Calculated properties

Crystal  Symmetry  System  Method  Remark  Maximum zone-center phonon frequency (no LO-TO splitting) [cm⁻¹]  lab value
monoclinic zirconium titanium telluride (ZrTiTe4)  P2/m, monoclinic  uniaxially strained by -1% along [001]  HSE06+D3(BJ)  without LO-TO splitting  286  -
NaNbO3  Pm-3m  at 8 GPa  PET-OMat-S+D3(BJ) (machine-learned potential)  without LO-TO splitting  590  -
Mg2ZrO4  Pbam  -  PET-MAD-S 1.6 (machine-learned potential)  without LO-TO splitting  725  -
trigonal lanthanum titanium tantalum oxide (LaTiTaO6)  P-31c, trigonal  +1% equibiaxial strain in (0001)  DFT (PBEsol)  without LO-TO splitting  734  -
orthorhombic Co-Au-In compound CoAu5In2  Pmm2, orthorhombic  -  MACE-MPA-0 (machine-learned potential)  without LO-TO splitting  140  -
cubic strontium scandium niobium oxide (Sr2ScNbO6)  Fm-3m, cubic  fixed Sr2AlNbO6 cell  DFT (r2SCAN)  without LO-TO splitting  1006  -
L12 Pt3In  Pm-3m, cubic  under biaxial strain of +1.6% in the (111) plane, other dimensions fixed  DFT (PBEsol)  without LO-TO splitting  173  -
ilmenite-type ZnGeO3  -  -  DFT (r2SCAN)  without LO-TO splitting  708  -
rhombohedral scandium aluminum gallium nitride (Sc5AlGaN7)  R3m, rhombohedral  -  PET-OMat-S (machine-learned potential)  without LO-TO splitting  662  -
hexagonal rubidium lutetium oxide (RbLuO2)  P63/mmc, hexagonal  -  MACE-MPA-0 (machine-learned potential)  without LO-TO splitting  532  -
tetragonal TaTi3CN3  P4mm, tetragonal  -  DFT (PBEsol)  without LO-TO splitting  685  -
AuCu I  -  -  EAM (force field)  without LO-TO splitting  214  -
rhombohedral scandium indium yttrium nitride (Sc2In2Y3N7)  R3m, rhombohedral  -  DFT (PBEsol)  without LO-TO splitting  590  -
tetragonal CS2  P42/mnm, tetragonal  under 2 GPa  rev-vdW-DF2  without LO-TO splitting  1484  CS2 (Cmce) at ambient pressure: highest zone-centre phonon 1530 cm⁻¹ (ATR infrared)
monoclinic Ga2Al4N3As3  Cm, monoclinic  uniaxially strained by +0.8% along [100]  PET-MAD-S 1.6 (machine-learned potential)  without LO-TO splitting  693  -
RbNaHgF6  P312  -  DFT (PBEsol)  without LO-TO splitting  444  -
trigonal Pt-Au compound PtAu2  P-3m1, trigonal  -  vdW-DF-C09  without LO-TO splitting  150  -
rhombohedral cadmium gallium bismuth oxide (Cd2GaBiO6)  R3, rhombohedral  -  PBE0+SOC  without LO-TO splitting  669  -
orthorhombic Y4AsSb3  Cmmm, orthorhombic  -  MACE-MPA-0 (machine-learned potential)  without LO-TO splitting  182  -
tetragonal titanium vanadium carbide (TiVC)  I-42d, tetragonal  -  MACE-MPA-0 (machine-learned potential)  without LO-TO splitting  645  -
wurtz-stannite Cu2ZnSiS4  -  uniaxially strained by +2.25% along [001]  DFT (r2SCAN)  without LO-TO splitting  513  -
cubic BAs  F-43m  +3% uniaxial strain along [001]  PET-MAD-S 1.6 (machine-learned potential)  without LO-TO splitting  664  unstrained BAs (zinc blende, F-43m): highest zone-centre phonon 698 cm⁻¹ (single crystal, 294 K, Raman spectroscopy)
monoclinic EuB3O6  C2/c, monoclinic  -  PBEsol+U  without LO-TO splitting  1417  -
cubic magnesium gold boride (MgAu3B)  Pm-3m, cubic  -  DFT (PBEsol)  without LO-TO splitting  473  -